Calculated properties

We ran r²SCAN on hexagonal Ag2 In3 Ir1 Y3 (P$\bar{6}$2m) and found that its energy above the hull (EAH) is 25 meV atom⁻¹, its E$_{coh}$ per atom is 4.19 eV/atom, its density of states at the Fermi energy is 0.70 per eV per atom, its Sommerfeld constant without mass enhancement is 14.94 mJ/(mol K²), its ρ is 8.30 g/cm3 and its formation enthalpy with spin-orbit coupling is -0.587 eV/atom. We ran r²SCAN on tetragonal Ni2 Rh1 Sc1 (P4/mmm) and found that its energy above the hull (EAH) is 60 meV atom⁻¹, its E$_{coh}$ per atom is 5.17 eV/atom, its density of states at the Fermi energy is 0.70 per eV per atom, its Sommerfeld constant without mass enhancement is 6.60 mJ/(mol K²) and its ρ is 8.27 g/cm3. We ran r²SCAN on tetragonal Al1 Cu1 La1 Si2 (I$\bar{4}$m2) and found that its energy above the hull (EAH) is 60 meV atom⁻¹, its E$_{coh}$ per atom is 4.66 eV/atom, its density of states at the Fermi energy is 0.40 per eV per atom, its Sommerfeld constant without mass enhancement is 4.70 mJ/(mol K²) and its ρ is 5.23 g/cm3. We ran PBEsol+DMFT on tetragonal Al2 Ir1 Nb1 (P4/mmm) and found that its electronic heat capacity coefficient is 2.768 mJ/(mol K²). When Mg2Pd5Au (Pbam) is calculated with r²SCAN, the energy above the hull (EAH) is 11 meV atom⁻¹, the E$_{coh}$ per atom is 3.91 eV/atom, the density of states at the Fermi energy is 0.73 per eV per atom, the Sommerfeld constant without mass enhancement is 13.68 mJ/(mol K²), the ρ is 10.4 g/cm3 and the formation enthalpy with spin-orbit coupling is -0.496 eV/atom. When monoclinic Fe2 Pd1 Pt1 Te8 (C2/m) (+2% biaxial strain in the (001) plane) is calculated with PBEsol+DMFT, the electronic heat capacity coefficient is 52.46 mJ/(mol K²). When tetragonal Nb1 O6 Sr2 Ti1 (I4/m) (on the lattice of Sr2AlNbO6) is calculated with PBEsol+DMFT, the electronic heat capacity coefficient is 7.25 mJ/(mol K²). We ran PBEsol+DMFT on hexagonal molybdenum monophosphide (MoP) (P$\bar{6}$m2) and found that its electronic heat capacity coefficient is 1.968 mJ/(mol K²). In the lab, MoP (P-6m2) shows a Sommerfeld coefficient of 2.38 mJ/(mol K²) (from the heat capacity, on a single crystal).